YCuTe2 (P-3m1); PBEsol; theoretical band gap: 0.00 eV [measured: band gap 0.6 eV (low-temperature trigonal, ceramic)]
Co<sub>2</sub>Hf<sub>3</sub>In<sub>3</sub> (P-62m); r²SCAN; electrons per atom (filled shells, Hf 5d): 3.1; band centre from the Fermi level (filled shells, Hf 5d): -2.24 eV; electrons per atom (filled shells, Co 3d): 7.8; band centre from the Fermi level (filled shells, Co 3d): -2.06 eV; electrons per atom (filled shells, In 5s): 1.0; band centre from the Fermi level (filled shells, In 5s): -6.34 eV
Be<sub>2</sub>Mg<sub>3</sub>Se<sub>2</sub>Te<sub>3</sub> (R3m); B3LYP; theoretical smallest direct gap: 2.751 eV
trigonal Ge<sub>2</sub>As<sub>2</sub>Te<sub>5</sub>(0001) on rhombohedral Al<sub>2</sub>O<sub>3</sub>(01-12), fit 2; r²SCAN+rVV10 with HSE06 band edges; valence offset (film less substrate): 3.16 eV; conduction offset (film less substrate): -4.58 eV